Calculated properties

PET-OMAD-S (machine-learned potential) predicts that zircon-type ZrSiO4 (at 10 GPa) has a mean atomic volume of 10.4 Å³ per atom. Measurements on ZrSiO4 (I41/amd) at ambient pressure find a volume of 10.90 Å³/atom (diffraction).
PBEsol gives TaNbSb2O10 (space group #6) (under biaxial strain of -1.5% in the (100) plane) a mh* (harmonic average over directions) of 1.925 m_0, an energy relative to the unstrained structure of 7.939 meV/atom and a mean biaxial stress (tension positive) of -5.710 GPa.
HSE06 predicts that K2Mn2AsP (space group #99) has a theoretical minimum direct band gap of 1.86 eV.
HSE06 gives Y2NbBe4S (space group #156) a theoretical electronic band gap of 0.00 eV.
PBE predicts that HfSn3O8 (space group #47) (remark: doubtful: the differences between the cells may be largely numerical noise or rounding) has a mh* (harmonic average over directions) of 1.593 m_0.
r2SCAN+rVV10 predicts that Th2SnSi3 (space group #44) has a crystallographic density Dx of 8.05 g/cm3, an energy relative to competing phases of 117 meV/atom, an atomisation energy per atom of 5.65 eV atom⁻¹ and a DOS(EF) of 0.58 per eV per atom.
r2SCAN predicts that PuNi (space group #63) has a maximum on-site magnetic moment of 4.84 Bohr magnetons, a net magnetization of 1.65 T and a magnitude of the spin polarization at the Fermi level of 71 %.
PBEsol predicts that wurtzite aluminum nitride (under biaxial strain of -0.75% in the (0001) plane) has a mh* (harmonic average over directions) of 0.666 m_0, an energy relative to the unstrained structure of 1.763 meV/atom and a mean biaxial stress (tension positive) of -3.513 GPa.